1. tetragonal Ce<sub>2</sub>Ir<sub>2</sub>Pb (P4/mbm): r²SCAN V/N 22.2 Å³ per atom
2. hcp Ru (P63/mmc), +0.8% biaxial strain in the (0001) plane: PBEsol (remark: without LO-TO splitting) top zone-centre optical mode 266 cm^-1
3. tetragonal ordered Ba<sub>0.5</sub>Sr<sub>0.5</sub>Nb<sub>2</sub>O<sub>6</sub> (P4/mmm): r²SCAN formation energy relative to the convex hull 86 meV per atom, cohesion energy 6.58 eV atom⁻¹, ρ 5.21 g cm⁻³
4. tetragonal Li<sub>4</sub>La<sub>2</sub>BeSiO<sub>8</sub> (P-42m): an estimate of Ce³⁺'s light (PBEsol ΔSCF and a learned potential's force constants) estimated Stokes shift of the Ce³⁺ emission 0.32 eV, estimated spectral width of each of the two luminescence bands of trivalent cerium at 300 K 231 meV
5. monoclinic Cu(SeO<sub>2</sub>)<sub>2</sub>(AsF<sub>6</sub>)<sub>2</sub> (C2): r2SCAN shifted to the HSE06 gap refractive index n<sub>b</sub> at 589 nm 1.55, refractive index at 589 nm in a direction 51° from the a axis 1.59, refractive index (589 nm, 13° from c) 1.62
6. NaMgP (F-43m), on the lattice of NaMgAs: PBEsol lowest Γ-point phonon frequency excluding acoustic modes (imaginary reported as negative) 216.3 cm^-1
7. Mg2MnH6 (Fm-3m), double counting: fixed, bands: r2scan, kelvin: 600: r2SCAN+DMFT at 600 K with a fixed double counting, paramagnetic energy gap from paramagnetic DMFT 0.0 eV, maximum persistent local moment μ<sub>loc</sub> (one Cartesian component, paramagnetic DMFT) 1.01 μ_B, max. local √⟨m_z²⟩ (DMFT) 1.72 μ_B
8. trigonal Ca<sub>2</sub>Ag<sub>6</sub>In (P-3m1): r²SCAN V<sub>zz</sub> at the In nucleus 0.40 ×10²¹ V/m², asymmetry parameter of the electric field gradient at In 0.00, magnitude of e²qQ/h at the In site 7.38 MHz, position of the highest-frequency peak in the indium NQR spectrum 1.23 MHz
9. tetragonal Fe<sub>5</sub>Pt<sub>4</sub>Au (P4/mmm): r²SCAN density of states at the Fermi energy including spin-orbit interaction 0.59 per eV per atom
10. Ti3Sn (Cmcm): r²SCAN elastic modulus c<sub>44</sub> 55.6 GPa, elastic modulus c<sub>55</sub> 54.1 GPa, elastic modulus c<sub>66</sub> 34.6 GPa
11. rhombohedral Bi2Te3 (R-3m), Mg on Bi's site, in the growth that favours it most: r2SCAN+rVV10 with HSE06 band edges defect formation energy at the valence band maximum (q = +1) 1.11 eV
12. MnPdSb4 (P2/m), spins parallel: HSE06 calculated band gap 0.00 eV